Simulation summary

1. rhombohedral Sr6ScAlB6O18 (R-3, no. 148), vacancy on the boron sublattice: HSE06 hybrid DFT (remark: further charges may be stable) (2+/1+) defect level above the top of the valence band 0.74 eV, (2+/1+) defect level below the bottom of the conduction band 6.15 eV, (1+/1-) defect level above the top of the valence band 2.29 eV, (1+/1-) defect level below the bottom of the conduction band 4.60 eV, (1-/3-) defect level above the top of the valence band 3.34 eV, (1-/3-) defect level below the bottom of the conduction band 3.55 eV
2. amorphous Co76Si13Sc11: r2SCAN meta-GGA (remark: a learned potential made the glass) ρ 7.313 g cm⁻³, average number of nearest neighbors per atom 12.35, bond length (mean) 2.578 Å, formation energy E_f -0.111 eV/atom
3. orthorhombic ordered In1.5Al0.5F3 (Fmmm, no. 69): r2SCAN + SOC (remark: The undoped crystal's own electrons and holes change the coefficient by 10 μV/K or more up to 10¹⁸ per cm³ at 900 K, and the second set's often at heavier doping and lower temperature too. Those values hang on the gap, and on giving electrons and holes the same relaxation time. r2SCAN usually makes a gap too narrow. HSE06 gives these bands a gap of 1.75 eV) intrinsic Seebeck coefficient at 600 K -299 μV/K, intrinsic Seebeck coefficient at 900 K -260 μV/K
4. Sr3Ag7Al2 (R-3m): r2SCAN meta-GGA mass density 6.66 g cm⁻³
5. MnPdNiGa (I-4m2), (100) surface, 3.8 Å film: HSE06 hybrid DFT N(E) within ~0.2 eV of EF 0.396 states/eV per atom, largest on-site spin moment 4.442 μ_B
6. monoclinic Ca5GeSe6 (C2/m, no. 12): r2SCAN+rVV10 mean atoms-in-molecules (AIM) charge on Ca 1.49 e, mean atoms-in-molecules (AIM) charge on Ge 0.80 e, mean atoms-in-molecules (AIM) charge on Se -1.38 e
7. tetragonal TbFe2Si2 (terbium iron silicide) (I4/mmm, no. 139), (103) facet, top layer Fe, then Si: r2SCAN meta-GGA displacement of surface iron atoms away from the middle of the slab -0.38 Å
8. monoclinic intermetallic Mn2Pd3Cu2 (C2/m, no. 12): r2SCAN meta-GGA density of states at the Fermi energy 0.38 per eV per atom
9. monoclinic C5H6OS2 (P21/c, no. 14): r2SCAN+rVV10 elastic modulus c11 20.3 GPa, elastic modulus c12 2.6 GPa, elastic modulus c13 8.4 GPa, elastic modulus c22 29.3 GPa, elastic modulus c23 7.2 GPa, elastic modulus c33 25.7 GPa
10. monoclinic YScInN3 (yttrium scandium indium nitride) (C2, no. 5), indium-site lead (site 1 of 2), 1 out of 6: OFR2 net spin magnetic moment per cell 0.925 μ_B, largest on-site spin moment 0.193 μ_B
11. tetragonal intermetallic Mn2Ir2Au2Al (I4/mmm, no. 139): r2SCAN meta-GGA magnetization M 0.00 Bohr magnetons per atom
12. monoclinic intermetallic ZnAu2Sn (Pm, no. 6): GGA-PBEsol frequency of the lowest Γ-point optical mode (negative values denote imaginary frequencies) 39.51 cm^-1
13. cubic NpH2 (neptunium hydride) (Fm-3m, no. 225), (111) facet, film thickness 8.9 Å: rVV10 (remark: not the ground state) N(E) within ~0.2 eV of EF 0.892 states/eV per atom, spin polarization P close to the Fermi level 72.83 %, largest on-site spin moment 3.024 μ_B
14. rhombohedral ordered Ga0.375Al0.625Sb (R3m, no. 160), gallium-site silicon (site 2 of 3), x_Si = 11.1%: r2SCAN meta-GGA lattice parameter a 4.368 Å, cell parameter along the c axis 85.15 Å, average nearest-neighbor distance at the 4-coordinate dopant site 2.645 Å, relative variation of the volume per atom 0.270 %
15. ScBr3 (R-3), holes: r2SCAN + SOC peak thermoelectric power factor per relaxation time at 300 K 8.6 ×10¹⁰ W/(m K² s), peak thermoelectric power factor per relaxation time at 600 K 19 ×10¹⁰ W/(m K² s), peak thermoelectric power factor per relaxation time at 900 K 24 ×10¹⁰ W/(m K² s)
16. tetragonal Ti3AlC (titanium aluminum carbide) (P4/mbm, no. 127): r2SCAN meta-GGA B0 161 GPa [experiment: Ti3AlC (Pm-3m): bulk modulus = 140.4 GPa (powder)]